kotulskite (PdTe), -1.2% strain applied along the [0001] axis
functional: r2SCAN
V/N: 21.6 Å³ per atom
experiment: unstrained PdTe (P63/mmc): volume 21.17 Å³/atom (diffraction)

Be2 Cu3 H1 [I-4m2, #119]
functional: r2SCAN
net magnetic moment μ: 0.00 Bohr magnetons per atom

Cs1 H8 Tc1 [P-62m, #189]
functional: r2SCAN
formation energy: -0.12 eV atom⁻¹

Hf2 Mo1 N4 Nb1 [I-4m2, #119]
functional: SevenNet-l3i5 (machine-learned potential)
bulk elastic modulus: 281 GPa

RbPaCl6 [F-43m]
functional: r2SCAN
mass density: 3.08 g/cc
formation energy ΔE_cp relative to the most competing phases: 8 meV/atom
E_coh: 4.08 eV atom⁻¹

CaLaIrI [P-3m1]
functional: r2SCAN+rVV10
net magnetic moment μ: 0.00 Bohr magnetons per atom

Al1 Cs1 Ge1 O4 [I-4, #82]
functional: PBE
mass density: 3.75 g/cc
E_coh: 5.10 eV atom⁻¹

Cd1 Te1
functional: bond-order (force field)
V/N: 34.1 Å³ per atom
experiment: volume 34.01 Å³/atom (diffraction)

Ag1 Cl5 Pd1 Rb2 [I4mm, #107]
functional: HSE06
formation energy: -1.23 eV atom⁻¹

BaAuPb3 [C2/m]
functional: r2SCAN
net magnetic moment μ: 0.00 Bohr magnetons per atom

cubic RbCdF3 [Pm-3m]
functional: r2SCAN
net magnetic moment μ: 0.00 Bohr magnetons per atom

pyrostilpnite (Ag3SbS3)
functional: r2SCAN
V/N: 22.2 Å³ per atom
experiment: volume 21.49 Å³/atom (diffraction)

Al3 Hf2 V1 [P6_3/mmc, #194], treated as non-magnetic
functional: r2SCAN
V/N: 17.2 Å³ per atom

Hg1 S1 Se1 Zn1 [R3m, #160], under biaxial strain of -1% in the (0001) plane
functional: PBEsol
elastic strain energy: 1.845 meV/atom
average in-plane stress (σ_xx + σ_yy)/2 (tensile > 0): -1.068 GPa

Ga1 Mn3 N1 [P4/mmm, #123]
functional: r2SCAN
V/N: 12.3 Å³ per atom
experiment: Ga1 Mn3 N1 (Pm-3m): volume 11.85 Å³/atom (diffraction)

Ag1 Al1 O2 [P6_3/mmc, #194], temperature: 300
functional: Boltzmann equation in PET-MAD (on a structure that the potential relaxed and DFT didn't)
average lattice thermal conductivity at 300 K from the Boltzmann transport equation with a machine-learned potential: 45.30 W/(m K)
largest principal value of the lattice thermal conductivity tensor at 300 K (machine learning interatomic potential, phonon BTE): 49.30 W/(m K)
κ_L along the lowest-κ direction at 300 K (MLIP, BTE): 37.2 W/(m K)
ratio of κ_L along the most conductive direction to that along the least conductive at 300 K (Boltzmann transport, ML interatomic potential): 1.33
MLIP-BTE average κ_lat at 300 K with no isotope scattering: 46.20 W/(m K)
phonon ⟨Γ/ω⟩ at 300 K (MLIP, BTE): 0.8 %

ordered In0.25Al0.75P [P-4m2, #115]
functional: GFN1-xTB (tight binding)
V/N: 22.7 Å³ per atom

O2 Ti1 [Fd-3m, #227], under biaxial strain of -1.5% in the (001) plane
functional: rigid-ion Morse (force field)
V/N: 23.1 Å³ per atom
experiment: unstrained O2 Ti1 (P42/mnm): volume 10.39 Å³/atom (300 K, diffraction)

O6 V5 [P-1, #2]
functional: r2SCAN+U
mass density: 5.14 g/cc
formation energy ΔE_cp relative to the most competing phases: -7 meV/atom

ordered Sn0.25Ge0.75O2 [Immm, #71]
functional: PBEsol
bulk elastic modulus: 214 GPa

ordered WS1.5Se0.5 [Pmc2_1, #26], two-dimensional (2D) nanosheet, 1-layer
functional: PBE+D3(BJ)
cleaving energy: 0.56 J/m²

Mg4Ag3AuSb4 [P-43m]
functional: LAK
remark: doubtful: it includes the strain energy of another functional's geometry
mixing energy relative to MgAgSb and MgAuSb in the F-43m structure: 1.644 meV/atom

CSi2 [P3m1]
functional: PBEsol
bulk elastic modulus: 150 GPa

Co2 Pt5 Sn1 [P4/mmm, #123]
functional: PBE
formation energy: -0.19 eV atom⁻¹